Computed values

r²SCAN with spin–orbit coupling gives electron transport in ordered Hg<sub>0.5</sub>Cd<sub>0.5</sub>Te (Cm) (remark: The undoped crystal's own electrons and holes change the coefficient by 10 μV/K or more up to 10¹⁸ per cm³ at 600 K and up to 10¹⁸ at 900 K, and the second set's often at heavier doping and lower temperature too. Those values hang on the gap, and on giving electrons and holes the same relaxation time. r2SCAN usually makes a gap too narrow. HSE06 gives these bands a gap of 0.45 eV) a highest power factor normalised by the relaxation time at 300 K of 0.51 ×10¹⁰ W/(m K² s), a highest power factor normalised by the relaxation time at 600 K of 1.8 ×10¹⁰ W/(m K² s) and a highest power factor normalised by the relaxation time at 900 K of 3.7 ×10¹⁰ W/(m K² s).

r²SCAN+U gives V<sub>2</sub>MoSiO<sub>6</sub> (P1) a ∂E<sub>g</sub>/∂p of -8.2 meV/GPa, a theoretical ∂E<sub>g</sub>/∂(ln V) of 1.80 eV, a theoretical derivative of the smallest direct gap with respect to ln V of 1.54 eV, a d(log moment)/d(log volume) of 0.47 and a bulk modulus (K) of 221 GPa.

r²SCAN+rVV10 gives Rb4GaCl5 (I4) a m<sub>e</sub>* of 0.86 m_0.

HSE predicts that the (110) facet of baddeleyite-type TaNO (d<sub>slab</sub> = 7.0 Å) has a conduction band minimum below the vacuum level of 3.12 eV.

r²SCAN predicts that Au<sub>2</sub>GeTe (R-3m) has a C<sub>abs</sub>/V of a small sphere in water (400–700 nm) of 12 μm²/μm³ and a C<sub>abs</sub>/V of a small sphere in water (700–1350 nm) of 2.3 μm²/μm³.

HSE06 with spin–orbit coupling predicts that electrons in YCuSnS3 (P21/m) has a highest power factor normalised by the relaxation time at 300 K of 10 ×10¹⁰ W/(m K² s), a highest power factor normalised by the relaxation time at 600 K of 27 ×10¹⁰ W/(m K² s) and a highest power factor normalised by the relaxation time at 900 K of 44 ×10¹⁰ W/(m K² s).

r²SCAN+rVV10 gives Pb(HF)2(AsF6)2 (P-1) a valence-band separation E<sub>v1</sub> − E<sub>v2</sub> of 0.51 eV.

r²SCAN+rVV10 predicts that BaPTe<sub>3</sub> (P2<sub>1</sub>/c) has an average volume per atom of 35.0 Å3/atom.

HSE12s gives In2AlSb3 (Pmmn) an electronic DOS in a window of about ±0.4 eV centered on the Fermi energy of 0.289 states/eV per atom.

HSE predicts that C<sub>12</sub>H<sub>14</sub>CuN<sub>4</sub>O<sub>4</sub> (Fdd2) has a theoretical VBM–CBM gap of 4.27 eV.

r²SCAN+rVV10 gives RbLuSe<sub>2</sub> (R-3m) a hole effective mass in the ab plane of 0.47 m_0 and a c-axis hole mass m<sub>h</sub>,c of 3.6 m_0.

r²SCAN predicts that ZrNiCu (Cmcm) has a width of the photon-energy range with hyperbolic dispersion of 0.00 eV and an average interband ε₂ between 800 and 2500 nm of 37.

LDA gives a two-dimensional crystal of ordered AgBr<sub>0.5</sub>I<sub>0.5</sub> (remark: doubtful: it includes the strain energy of another functional's geometry) a formation energy of -0.37 eV per atom.

r²SCAN+U gives MgNiZrO<sub>5</sub> (Cc) (spin-restricted) a formation energy of -2.37 eV per atom.

r²SCAN+U shifted to the HSE06 gap gives BaV<sub>2</sub>F<sub>7</sub> (P2<sub>1</sub>/c) a refractive index at 589 nm at 4° to the c axis of 0.93, a real part of the refractive index for E ∥ b at 589 nm of 1.24 and a RI at 589 nm (almost normal to the bc plane) of 1.41.

an optimally tuned hybrid (PBE-based, with a spin-orbit correction) gives beta-silver vanadium trioxide (Cm) a theoretical difference between the minimum direct gap and the fundamental gap with the optimally tuned hybrid functional of 0.07 eV.

r²SCAN gives TlTaS<sub>3</sub> (Pnma) a unit-cell parameter a of 9.340 Å, a b-axis lattice constant of 3.519 Å and a lattice parameter c of 14.456 Å. In experiments on it, a = 9.228, b = 3.503, c = 14.209 Å (diffraction, on the paper's own axes).

SevenNet-0+D3(BJ) (machine-learned potential) predicts that ordered Hf<sub>0.5</sub>Zr<sub>0.5</sub>S<sub>2</sub> (P2/m) (uniaxial strain ε = -1% along [010]) has an energy difference ΔE with respect to the unstrained lattice of 0.742 meV/atom and a uniaxial normal stress (compression negative) of -1.102 GPa.

HSE gives ordered In<sub>0.5</sub>Al<sub>0.5</sub>P (P3m1) a theoretical minimum direct energy gap of 2.443 eV. When In0.5Al0.5P (zincblende random alloy, F-43m) is measured, the smallest direct gap is 2.6 eV (film, low-temperature optical absorption).

r²SCAN predicts that La<sub>2</sub>Os<sub>2</sub>Ge<sub>2</sub>C (C2/m) has an interband ε<sub>2</sub> at 0.5 eV of 33, an interband ε<sub>2</sub> at 0.75 eV of 29, an interband ε<sub>2</sub> at 1 eV of 20, an interband ε<sub>2</sub> at 1.25 eV of 16, an interband ε<sub>2</sub> at 1.5 eV of 15 and an interband ε<sub>2</sub> at 2 eV of 15.

r²SCAN with HSE06 band edges predicts that F at the Se position (FSe) in CdGa<sub>4</sub>As<sub>4</sub>Se (R3m) (remark: further charges may be stable) has a free-to-bound emission linewidth at 300 K (hole capture in charge state -1) of 0.26 eV.

r²SCAN+U gives Cr2PaMoO8 (C2) an average partial charge on chromium by Bader partitioning of 1.89 e, an average partial charge on protactinium by Bader partitioning of 3.01 e, an average partial charge on molybdenum by Bader partitioning of 2.62 e and an average partial charge on oxygen by Bader partitioning of -1.18 e.

r²SCAN+rVV10 predicts that K2CaThSe4 (P2/m) (at 300 K) has a median mean free path of heat-carrying phonons of 19 nm, a median v<sub>g</sub> (heat carriers) of 1.7 km/s and a median lifetime of heat-carrying phonons of 12 ps.

GGA-PBEsol predicts that Lu3O4Br (P4/mmm) has a theoretical minimum direct energy gap of 1.434 eV.

r²SCAN+rVV10 predicts that a-S<sub>0.35</sub>Si<sub>0.33</sub>Ge<sub>0.32</sub> (remark: a learned potential made the glass) has a volumetric mass density of 3.10 g/cm3.

r²SCAN+U predicts that Cs<sub>2</sub>SrNiF<sub>6</sub> (Fm-3m) has an electron DOS effective mass of 44 m_0, a CB effective density of states at 300 K of 7.3e+21 cm⁻³, a spacing of the two lowest conduction bands in the spin channel of the CBM of 0.00 eV, a valence-band density-of-states effective mass of 41 m_0, an effective density of states at the valence band edge at 300 K of 6.7e+21 cm⁻³ and an energy offset ΔE to the next same-spin valence band of 0.00 eV.

r²SCAN gives the interface between Pd<sub>2</sub>Ge and GaN (10-10) an interfacial energy of 1.86 J/m2.

r²SCAN+U and HSE06 gives grattarolaite (Fe<sub>3</sub>O<sub>3</sub>(PO<sub>4</sub>)) a band center of the strongest IR absorption of 1080 cm-1, an I<sub>IR</sub> of the strongest band of 2916 km/mol, a total infrared intensity of 11220 km/mol and a highest polar LO phonon frequency of 1158 cm-1.

HSE gives a thin (010)-oriented layer of MnCr<sub>2</sub>TaO<sub>8</sub> (≈10-Å-thick layer with the outermost O substituted by Se, indices in the ordered crystal's lattice basis) a theoretical VBM–CBM gap of 0.00 eV.

HISS gives the (100) facet of ordered CdS<sub>0.2</sub>Se<sub>0.8</sub> (I-4m2) (d<sub>slab</sub> = 4.3 Å) a theoretical minimum direct energy gap of 3.120 eV.

GGA-PBEsol predicts that HfBiSb (P4/nmm) (1/1 superlattice) (remark: doubtful) has an elastic tensor component C<sub>12</sub> of 93.31 GPa.

DD-RSH-CAM predicts that interstitial O in beta-PbO (Pbcm) has a (+2/0) transition level above the valence band of 1.02 eV, a (+2/0) transition level below the conduction band of 2.36 eV, a (0/−2) transition level above the valence band of 2.29 eV and a (0/−2) transition level below the conduction band of 1.09 eV.